First-principles data

[r2SCAN] MgZnSi2P4 [I-4]: crystal density = 2.82 g cm⁻³, formation energy with respect to competing phases = 16 meV/atom, cohesive energy E_c = 3.71 eV per atom
[r2SCAN] Nb3RuPt2 [Pmma]: D(E_F) with spin-orbit interaction = 0.74 per eV per atom, cohesive energy including spin-orbit coupling = 6.40 eV per atom
[r2SCAN] Sc3B4 [Immm]: crystal density = 3.533 g cm⁻³, mean nearest-neighbour distance = 2.109 Å, lattice constant a = 3.164 Å, unit-cell edge length b = 3.548 Å, lattice constant c = 14.91 Å, d_avg (Sc site to first-shell neighbours) = 2.560 Å
[MS-PBEl] TiV2Ga3 [Cmmm]: cell volume per atom = 14 A^3/atom
[PET-OMAD-S (machine-learned potential)] B5P2AsSb2 [R3m], R3m order with 12% unlike pairs: polycrystalline transverse sound velocity = 4.293 km/s, Θ_D (elastic) = 580.9 K
[r2SCAN] NaRa2ReO6 [Fm-3m]: conduction-band density-of-states effective mass = 2.2 m_0, 300 K effective density of conduction-band states N_C = 8.2e+19 per cm³, energy separation to the next conduction band = 0.75 eV, m_h* = 3.4 m_0, m*_DOS,h = 14 m_0, effective density of states in the valence band at 300 K = 1.3e+21 per cm³
[r2SCAN] YBiO3 [Pnma], (001) surface, ending in 2 O over O: unoccupied surface-state depth (E_c − E_ss) = 0.77 eV, tensile surface stress τ averaged over in-plane directions = 1.4 N/m
[PBEsol] In4As2NP [Cm], uniaxial [001] strain of +3% (remark: without LO-TO splitting): highest optical phonon frequency at Γ = 441 cm-1
[PBEsol] HfCo2Al5 [I4/mmm], platinum atom occupying a cobalt lattice site (Pt_Co), 1-in-8 replacement: ΔE_sub = -0.8 eV
[an estimate of Ce³⁺'s light (PBEsol ΔSCF and a learned potential's force constants)] LiBaAl3N4 [I41/a]: predicted Stokes shift ΔS of the Ce³⁺ activator = 0.10 eV, estimated FWHM of each of the two Ce³⁺ emission bands at 300 K = 137 meV
[r2SCAN+U] CoSi(BO3)2 [R-3]: energy above the convex hull = 75 meV/atom, crystal density = 4.12 g cm⁻³
[r2SCAN] SrHfN2 [I-42d]: EFG V_zz (Sr) = 9.25 ×10²¹ V/m², asymmetry parameter of the electric field gradient at Sr = 0.00, absolute value of the nuclear quadrupole coupling constant of strontium = 68.2 MHz, highest NQR transition frequency for Sr = 11.4 MHz, EFG V_zz (Hf) = 18.7 ×10²¹ V/m², asymmetry parameter of the electric field gradient at Hf = 0.00
[PET-OMAD-S (machine-learned potential)] AlGa5N6 [R3]: elastic stiffness constant C44 = 88.99 GPa, Poisson's ratio from the Hill-averaged bulk and shear moduli = 0.264, Vickers hardness (empirical model) = 15.61 GPa, longitudinal wave velocity of the polycrystalline aggregate = 7.547 km/s, polycrystalline transverse sound velocity = 4.271 km/s, Θ_D (elastic) = 631.5 K
[HSE06] Mg3Ta2O8 [C2/c]: computed band gap = 6.3 eV
[r2SCAN+U] SrNiF4 [Cmc21] (remark: not an altermagnet): transport spin polarization for the optimal current direction = 0.00 %, maximum altermagnetic spin splitting = 0.00 eV, average AM spin splitting = 0.000 eV
[r2SCAN+rVV10 with HSE06 band edges] 1L BiOI contacted by Pd(111) (remark: this method failed a lab check: a barrier's change between two contacts, against spectra): barrier height Φ_Bp = 2.29 eV
[r2SCAN] Ba7Pt3 [P63mc]: ⟨q_Bader⟩(Ba) = 0.82 e, ⟨q_Bader⟩(Pt) = -1.90 e
[SevenNet-0 (machine-learned potential)] ScIn3O6 [R3]: elastic stiffness constant C44 = 56.32 GPa, Poisson's ratio from the Hill-averaged bulk and shear moduli = 0.338, longitudinal wave velocity of the polycrystalline aggregate = 6.096 km/s, polycrystalline transverse sound velocity = 3.015 km/s, Θ_D (elastic) = 428.8 K
[r2SCAN shifted to the HSE06 gap] Li5(PO4)F2 [Amm2]: threshold energy for direct absorption of 1 per micrometer = 9.26 eV, computed absorption onset energy minus bandgap = 0.98 eV, threshold energy for direct absorption of 10 per micrometer = 9.73 eV, α_dir(589 nm) = 0.00 per μm, ideal PCE at 0.5 μm absorber thickness (direct transitions only) = 0.0 %
[HSE06] Na2Cd2TeO6 [C2/m]: computed direct gap E_g^dir = 3.23 eV, computed energy gap including spin-orbit interaction = 3.14 eV, computed spin-orbit-corrected direct band-gap energy = 3.23 eV
[r2SCAN] NdRu4B4 [I41/acd]: EFG V_zz (Ru) = -5.67 ×10²¹ V/m², asymmetry parameter of the electric field gradient at Ru = 0.82, absolute value of the nuclear quadrupole coupling constant of ruthenium = 63.0 MHz, highest NQR transition frequency for Ru = 17.2 MHz, EFG V_zz (B) = 0.39 ×10²¹ V/m², asymmetry parameter of the electric field gradient at B = 0.74
[r2SCAN] Zr2Co2Ir [Immm]: D(E_F) with spin-orbit interaction = 0.79 per eV per atom, cohesive energy including spin-orbit coupling = 5.76 eV per atom
[HSE06+D3] ThIBr3 [C2/m]: computed direct gap E_g^dir = 3.72 eV, computed energy gap including spin-orbit interaction = 3.39 eV, crystal density = 6.02 g cm⁻³, formation energy with respect to competing phases = 44 meV/atom
[HSE06] AgBS2 [R3c], hydrogen at an interstitial site (H_i): trap level E_t − E_v (1+/1-) = 1.21 eV, trap depth E_c − E_t (1+/1-) = 1.83 eV
[AFQMC on cohesion (against r2SCAN)] Rb2NaGaF6 [Fm-3m]: AFQMC correction to E_coh = 0.01 eV per atom
[r2SCAN] Ca2FePdN [P4/mmm]: reflectance at a wavelength of 450 nm = 50 %, reflectance at a wavelength of 550 nm = 55 %, reflectance at a wavelength of 633 nm = 54 %, reflectance at a wavelength of 650 nm = 54 %
[r2SCAN+rVV10] HgH2F3 [P21/m]: T_lum (film thickness 10 nm) = 99 %, width of the hyperbolic region = 2.46 eV, mean imaginary part of the interband dielectric function from 800 to 2500 nm = 0.01
[HSE06+SOC] Ge3As2Se6 [R-3m]: undoped electrical conductivity over relaxation time at 300 K = 0.00025 ×10¹⁸ per Ω m s, undoped electrical conductivity over relaxation time at 600 K = 0.076 ×10¹⁸ per Ω m s, undoped electrical conductivity over relaxation time at 900 K = 0.62 ×10¹⁸ per Ω m s
[PBEsol+DMFT] Sr3Zr2RuO9 [P4/mmm]: largest long-lived d-shell local moment in the paramagnetic state = 1.493 μB, max. d-shell μ_inst = 1.960 μB
[r2SCAN] Ba10Sb4O3 [I4/mmm], (110) facet: work function φ = 2.2 eV
[r2SCAN with HSE06's shift] Hf-Al-O-N glass (cation ratio Hf:Al = 85:15, N/(N+O) = 0.35) (remark: a learned potential made the glass): computed Tauc gap = 3.565 eV, n (λ = 633 nm) = 2.308
[r2SCAN] Ra2InZrO6 [Fm-3m]: magnetic moment = 0.1 Bohr magnetons per atom